Calculated properties

Formula, Symmetry, System, Functional, Remark, Result, experiment
Mg2MnPBr3, P-3m1, -, r2SCAN+rVV10, -, largest atomic moment 3.48 μB; lead of parallel spins over the best other order -356 meV per magnetic atom, -
ordered GaSe0.5S0.5, P63mc, "As(S), 1-in-8 doping, with -1.5% equibiaxial strain parallel to (0001)", PW91, "doubtful: the moment doesn't fit the electron count, so bands are partly filled on this k-mesh", net spin moment of the cell 0.556 μB; largest spin moment on one atom 0.053 μB, -
NiF3, R-3, -, r2SCAN+U, -, computed least direct gap 1.60 eV, -
HfSiTe, P4/nmm, -, DFT (r2SCAN), -, width of the hyperbolic range of photon energy 0.69 eV; chroma C* 6; lightness L* 65; redness a* 3; yellowness b* -5; least plasma energy over polarisations 0.96 eV, -
NbSiAs, P4/nmm, at 6 GPa, DFT (r2SCAN), -, "resistivity times mean free path, ρλ (along c) 56.04 10⁻¹⁶ Ω m²", -
Li2RhIn, F-43m, -, DFT (PBEsol), -, density of states within about 0.2 eV of the Fermi level 0.353 states/eV per atom; mean Fermi velocity 7.587 10⁵ m/s; shear modulus (Hill average) 27.51 GPa; Young's modulus (Hill average) 74.07 GPa; elastic constant C11 94.72 GPa; elastic constant C12 72.88 GPa, -
TlAg2BaTe4, I4mm, -, r2SCAN+rVV10, -, density 7.30 g/cm³; energy above competing phases -12 meV/atom; cohesive energy 3.28 eV/atom; states at Fermi level 0.19 per eV per atom, -
CdGaAsS, R3m, -, DFT (r2SCAN), -, magnetic moment 0.00 μB per atom, -
GeO, P4/nmm, "nanosheet, 2-layer", r2SCAN+rVV10, -, cleavage energy 0.65 J/m², -
anticotunnite Li2S, -, -, r2SCAN+rVV10, -, computed band gap 4.47 eV, -
HfWO5, Pmn21, -, DFT (PBE), -, lowest optical phonon at the zone centre (negative if imaginary) -29.69 cm⁻¹, -
NbCoGeH, P4/nmm, -, DFT (r2SCAN), -, density 8.47 g/cm³; energy above competing phases 164 meV/atom; cohesive energy 4.56 eV/atom; states at Fermi level 0.41 per eV per atom, -
LaBe2Si2, I4/mmm, -, DFT (PBE), -, density 4.42 g/cm³; energy above competing phases 38 meV/atom; cohesive energy 4.52 eV/atom; states at Fermi level 0.41 per eV per atom, -
ThNiAl2, Pmma, -, DFT (PBEsol), -, density 7.77 g/cm³; states at Fermi level 0.47 per eV per atom, -
Rb2ZrSF4, Immm, -, r2SCAN+rVV10, -, magnetic moment 0.00 μB per atom, -
CdI2-type HfSe2, -, "nanosheet, 4-layer", MACE-MPA-0+D3(BJ) (machine-learned potential), -, cleavage energy 0.49 J/m², -
CmH2, Fm-3m, -, DFT (r2SCAN), -, density 10.80 g/cm³; cohesive energy 3.46 eV/atom; states at Fermi level 0.213 per eV per atom, -
NaCl-type LaP, -, -, DFT (LDA), -, density of states within about 0.2 eV of the Fermi level 0.120 states/eV per atom, -
"arsenic-doped CdTe with a dopant concentration of 10^17.75 cm⁻³, grown at 1000 °C and anion share 0.2", -, -, VASP (PBEsol with hybrid band edges), -, log10 of the holes per cm³ 17.34; acceptor level 0.0729 eV; supersaturation -0.679 eV, -
MoSe3, Amm2, -, r2SCAN+D4, -, largest atomic moment 0.85 μB; magnetisation 0.00 T; lead of parallel spins over the best other order -40 meV per magnetic atom, -
"Te in 7 µm of silicon, doped to 6e14 cm⁻³", -, -, "VASP (PBE, full mesh)", -, first level above the valence edge 0.518 eV; last level's depth under the conduction edge 0.352 eV, -
ordered AlAs0.5Sb0.5, P-4m2, at 1 GPa, DFT (PBEsol), -, volume 25.6 Å³ per atom, -
CsCoCl4, P-1, -, hybrid DFT (HSE06), -, computed least direct gap 3.13 eV, -
NaTh3As4, R-3m, -, DFT (r2SCAN), -, formation energy -1.37 eV per atom, -
Cr3GeC, Pm-3m, -, DFT (r2SCAN), -, density 6.37 g/cm³; energy above competing phases 97 meV/atom; cohesive energy 4.33 eV/atom; states at Fermi level 0.50 per eV per atom, -
ordered Ga0.5Al0.5N(11-20) slab, P3m1, 6.3 Å thick film, DFT (r2SCAN), -, computed band gap 2.71 eV, -
zincblende BeTe, -, "ε_biax = +1.6% in the (001) plane, all other strains zero", GW (G0W0@PBE), -, computed band gap 2.72 eV, unstrained BeTe (F-43m): band gap 2.8 eV (indirect)
Lu3SeSF5, R3m, -, G0W0@r2SCAN (with r2SCAN's spin-orbit coupling added), -, computed least direct gap by G0W0 with spin-orbit coupling 4.06 eV, -
YTiSn, P4/nmm, -, PET-OMat-S (machine-learned potential), -, elastic constant C44 35.80 GPa; Poisson's ratio (Hill average) 0.294, -
CaO2, P2/c, -, DFT (r2SCAN), -, volume 12.4 Å³ per atom, -
LiNiO2, P21/c, -, hybrid DFT (HSE06), -, computed band gap 2.43 eV, LiNiO2 (R-3m): band gap 0.4 eV (powder)
Cu2RhIrO4, R-3m, -, hybrid DFT (HSE06), -, computed band gap 2.13 eV, -